Computed values

Y2MoO6 (C2/c) by r2SCAN+U+rVV10 → ε(0) 17.2
Y5Pt6 (Cmmm) by r²SCAN → nearest-neighbour Pt–Pt distance 2.56 angstrom, distance between the nearest yttrium and platinum atoms 2.89 angstrom
monoclinic Ag3Cu2Pd4 (C2/m) by r²SCAN → average Bader charge of Pd -0.19 e, average Bader charge of Cu 0.26 e, average Bader charge of Ag 0.08 e
WNi4Cu (C2/m) by r²SCAN → average Bader charge of W 0.75 e, average Bader charge of Ni -0.18 e, average Bader charge of Cu -0.03 e
monoclinic C3Ge3Hf2Ti4 (C2/c) by HSE06 → computed energy band gap 0.00 eV
hexagonal Si2V by revTPSS → E_form -0.65 eV per atom [measured: formation enthalpy -125.6 kJ/mol (hexagonal)]
trigonal O8Re2Zn (P-3m1) by r2SCAN+rVV10 → principal component of the electric field gradient at the zinc site -0.026 ×10²¹ V/m², electric field gradient asymmetry η at the zinc nucleus 0.00, abs(C_Q) for Zn 0.077 MHz, highest nuclear quadrupole resonance frequency of zinc 0.023 MHz, principal component of the electric field gradient at the rhenium site 1.73 ×10²¹ V/m², electric field gradient asymmetry η at the rhenium nucleus 0.00
Bi4CdTe7 (P-3m1) by HSE06+D3 → computed minimum direct band gap 0.70 eV, computed E_g (with SOC) 0.12 eV, D_calc 8.11 g cm⁻³, ΔE vs. competing phases 7 meV atom⁻¹
beta-C2CuRb by r²SCAN → vibrational free energy F_vib at T = 50 K 68 meV atom⁻¹, vibrational free energy F_vib at T = 100 K 63 meV atom⁻¹, vibrational free energy F_vib at T = 200 K 42 meV atom⁻¹, vibrational free energy F_vib at T = 298 K 13 meV atom⁻¹, vibrational free energy F_vib at T = 600 K -112 meV atom⁻¹, vibrational free energy F_vib at T = 1000 K -333 meV atom⁻¹
monoclinic Lu2O5Ti (C2/c) by r²SCAN → atomic volume 12.5 Å^3/atom
tetragonal F4LiYb (I4_1/a) by HSE06 → computed minimum direct band gap 6.70 eV
monoclinic In2SnSr (P2_1/m) by r²SCAN → principal component of the electric field gradient at the strontium site 1.75 ×10²¹ V/m², electric field gradient asymmetry η at the strontium nucleus 0.27, abs(C_Q) for Sr 12.9 MHz, highest nuclear quadrupole resonance frequency of strontium 2.13 MHz, principal component of the electric field gradient at the tin site 3.34 ×10²¹ V/m², electric field gradient asymmetry η at the tin nucleus 0.43
tetragonal Er2PbPt2Sm3 (001) surface (I-42m), alt. termination by r²SCAN → γ_surf 0.95 J m-2
Y2MnFeO6 (P21/c) by r2SCAN+U shifted to the HSE06 gap → static refractive index n(0) 2.20, electronic contribution to the dielectric constant 4.82, optical constant n at 589 nm 2.32, birefringence Δn at long wavelengths 0.082, Δn at 589 nm 0.117, optical absorption edge at 1 μm⁻¹ (direct transitions only) 2.65 eV
Ti5As3 (P63/mcm) by PBEsol+DMFT at 600 K with a fixed double counting, paramagnetic → computed paramagnetic-phase band gap from dynamical mean-field theory 0.0 eV, effective mass enhancement from dynamical mean-field theory 1.30, coefficient of the T-linear electronic heat capacity per formula unit in DMFT 32.1 mJ/(mol K²), largest instantaneous local magnetic moment along one axis from DMFT 1.66 μ_B, maximum persistent local moment μ_loc (one Cartesian component, paramagnetic DMFT) 0.30 μ_B
orthorhombic LaPd (Cmcm) by r²SCAN → bulk resistivity times mean free path along the axis where the product is largest 17.8 ×10⁻¹⁶ Ω m²
monoclinic FOY (P2_1/c) by an estimate of Ce³⁺'s light (PBEsol ΔSCF and a learned potential's force constants) → estimated Ce³⁺ Stokes shift 0.19 eV, estimated FWHM of each of the two Ce³⁺ emission bands at 300 K 178 meV
monoclinic Ir4Si5 (P2_1/m) by r²SCAN → computed energy band gap 0.00 eV
MnBiS2Cl (Pnma) by PBEsol (remark: not the ground state) → computed energy band gap 0.41 eV
cubic perovskite O3SiSr by PBEsol → atomic volume 9.8 Å^3/atom [measured: O3SiSr (C2/c): volume 14.92 Å³/atom (293 K, diffraction)]
tetragonal BiGaO2S (P4mm), electron transport by r2SCAN with spin–orbit coupling → thermopower at 900 K for a doping level of 1e+18 cm⁻³ -502 uV/K, thermopower at 900 K for a doping level of 1e+19 cm⁻³ -307 uV/K, thermopower at 900 K for a doping level of 1e+20 cm⁻³ -137 uV/K
SmZn2 (Imma) by r²SCAN → DOS at the Fermi level 0.77 per eV per atom
trigonal BPt6Y2 (P-3m1) by r²SCAN → ⟨V_Bader⟩(Y) 12.8 Å3, ⟨V_Bader⟩(Pt) 19.5 Å3, ⟨V_Bader⟩(B) 5.7 Å3
monoclinic Cd2ClP3 (C2/c), hole transport by HSE06 with spin–orbit coupling → thermopower at 600 K for a doping level of 1e+18 cm⁻³ 583 uV/K, thermopower at 600 K for a doping level of 1e+19 cm⁻³ 387 uV/K, thermopower at 600 K for a doping level of 1e+20 cm⁻³ 204 uV/K, thermopower at 600 K for a doping level of 1e+21 cm⁻³ 81 uV/K
monoclinic As2BeNaZn (C2/m) by r2SCAN with spin–orbit coupling → valence-band spin splitting 0.00 meV, valence-band spin-splitting coefficient α 0.00 eV Å, conduction-band spin splitting 0.00 meV, spin-splitting strength α in the conduction band 0.00 eV Å
monoclinic AsSe2 (C2/m) by r2SCAN+rVV10 shifted to the HSE06 gap → refractive index for 589 nm light polarised parallel to the c-axis 3.45, refractive index along a* (λ = 589 nm) 4.97, refractive index n along [010] at λ = 589 nm 5.35
Fe/β-Ga2O3(010) interface by r2SCAN with HSE06 band edges (remark: this method failed its lab check) → Φ_Bn 0.58 eV, Φ_Bp 3.60 eV
tetragonal AgBa2Ge4Pt3 (P-4m2) by r²SCAN → DOS at the Fermi level 0.50 per eV per atom
orthorhombic O7RaSrTa2 (Immm) by HSE06 → computed minimum direct band gap 4.18 eV, computed E_g (with SOC) 3.72 eV, computed smallest direct gap including spin–orbit coupling (SOC) 4.16 eV
monoclinic SSeSn6Te4 (Cm) by PBEsol → E_form -0.22 eV per atom
NbPd14Au (P4/mmm) by r²SCAN → reflectivity at 450 nm 62 %, reflectivity at 550 nm 68 %, reflectivity at 633 nm 69 %, reflectivity at 650 nm 69 %
Ti7Sn3O20 (Cmmm) by HSE06 → computed energy band gap 3.30 eV